First-principles data

La2ScSi2 (Immm) / HSE06 / lowest ω_opt(Γ) (< 0 if imaginary) 92.66 cm⁻¹
CsI2 (C2/m) / PBEsol / lowest ω_opt(Γ) (< 0 if imaginary) 11.97 cm⁻¹ / ⟨ε∞⟩ 4.610 / direction-averaged n(0) 2.147
Ca2VN3 (Cmc21) / r²SCAN / V/N 15.0 Å^3/atom; vs observed: Ca2VN3 (C2/c): volume = 14.09 Å³/atom (293 K, diffraction)
Ba2Ni3Si5 (Ibam) / r²SCAN / dNN(Ni–Si) 2.28 Å / dNN(Ba–Si) 3.29 Å
F12Hf3ORb2 (R-3m) / r²SCAN / electric field gradient Vzz at Hf -17.9 ×10²¹ V/m² / η of the EFG at Hf 0.65 / Hf quadrupolar coupling constant CQ (absolute value) 1457 MHz / highest nuclear quadrupole resonance frequency of hafnium 298 MHz / electric field gradient Vzz at O -0.30 ×10²¹ V/m² / η of the EFG at O 0.00
Ir2NiRu3(11-20) surface (P3m1), t_film = 4.0 Å / SevenNet-l3i5 (machine-learned potential) / surface energy γ 2.49 J m⁻²
Hf2PdAl (P4/nmm) / r²SCAN / electric field gradient Vzz at Pd 1.85 ×10²¹ V/m² / η of the EFG at Pd 0.00 / Pd quadrupolar coupling constant CQ (absolute value) 29.6 MHz / highest nuclear quadrupole resonance frequency of palladium 8.87 MHz / electric field gradient Vzz at Al 0.89 ×10²¹ V/m² / η of the EFG at Al 0.00
Li3Cr3TiO8 (R-3m), (01-12) surface, on: anion / r²SCAN+U / anion-site hydrogen adsorption energy ΔE_ads -0.15 eV
Cr5Os (P4/mmm) / r²SCAN / real part of the relative permittivity at 633 nm 21 / Im(ε) at 633 nm 34
N13O3W9 (Cm) / HSE06 / calculated direct gap Eg^dir 1.08 eV / density 12.10 g/cc / energy above the convex hull of competing phases 82 meV atom⁻¹
InO4Sb (P2_1/c), point defect V_O, on the 4e position, fractional coordinates 0.17, 0.17, 0.37 / HSE06 (remark: further charges may be stable) / (2+/0) level relative to the valence band maximum 2.02 eV / (2+/0) level's depth below the conduction band minimum 0.72 eV
CuPSr (P6_3/mmc) / HSE06 + SOC / intrinsic carrier concentration at 300 K 2.1e+16 cm^-3 / intrinsic carrier concentration at 600 K 1.9e+18 cm^-3 / intrinsic carrier concentration at 900 K 1.1e+19 cm^-3
Ir3O10V2 (P4_2/mnm) / r²SCAN / E_form -1.60 eV per atom
diamond-cubic Ge (Fd-3m), As_Ge-B_Ge associate / r²SCAN / E(d = 4.01 Å) − E(nearest pair) for q = 0 (lowest found) -0.01 eV / E(d = 4.71 Å) − E(nearest pair) for q = 0 (lowest found) 0.02 eV / E(d = 5.68 Å) − E(nearest pair) for q = 0 (lowest found) 0.06 eV
Ag3Co4Ti (I4/mmm) / PBEsol+DMFT / maximum PM-phase persistent d-shell moment 1.000 μ_B / largest instantaneous d-shell magnetic moment 1.637 μ_B / quasiparticle mass renormalisation 3.230
Li2PdAuCd4 (P4/mmm) / r²SCAN / bulk resistivity times mean free path along the axis where the product is largest 10.9 ×10⁻¹⁶ Ω m²
CoRhV2 (P4/mmm) / r²SCAN / unscreened plasma energy of the conduction electrons 5.44 eV / smallest principal value of unscreened ħω_p 4.57 eV / ħω of the lowest plasmon 11.51 eV / plasmonic figure of merit −ε′/ε″ at 633 nm 0.09 / solar-weighted absorptance of an optically thick sample 34 % / daylight transmittance of a 10 nm film 11 %
HfMnGe (P-62m) / r²SCAN + SOC / MAE/V -3.13 MJ/m³ / MAE -0.97 meV per magnetic atom / total spin magnetisation (μ₀M_spin) 0.66 T
Bi2O5Ti (C2/c) / r²SCAN / average Bader charge of Bi 1.99 e / average Bader charge of Ti 2.22 e / average Bader charge of O -1.24 e
I4/mmm TiGa3(001) on Fm-3m YN(100) / r²SCAN+rVV10 with HSE06 band edges (remark: this method failed a lab check: a barrier's change between two metals on one substrate) / ΦBn -0.316 eV / ΦBp 1.38 eV
FeMn2N4Ru (P1) / r²SCAN / magnetic moment 0.00 μB/atom
GdMoO4F (P21/c) / r²SCAN+U / thermal-conductivity-weighted median phonon mean free path Λ50 at 300 K (Boltzmann transport, r2SCAN with Hubbard U) 23.5 nm / four-phonon contribution to the total scattering rate of heat-carrying phonons at 300 K (BTE, r2SCAN+U) 20.5 %
Pd6AuAs (C2/m) / r²SCAN / volume-specific absorption cross-section σ_abs/V of a small sphere in H₂O (400–700 nm) 20 μm²/μm³ / volume-specific absorption cross-section σ_abs/V of a small sphere in H₂O (700–1350 nm) 4.5 μm²/μm³
wurtz-kesterite Ag2CdS4Sn, electrons / HSE06 + SOC / thermoelectric power at 300 K and a carrier density of 1e+18 cm⁻³ -271 μV/K / thermoelectric power at 300 K and a carrier density of 1e+19 cm⁻³ -106 μV/K / thermoelectric power at 300 K and a carrier density of 1e+20 cm⁻³ -29 μV/K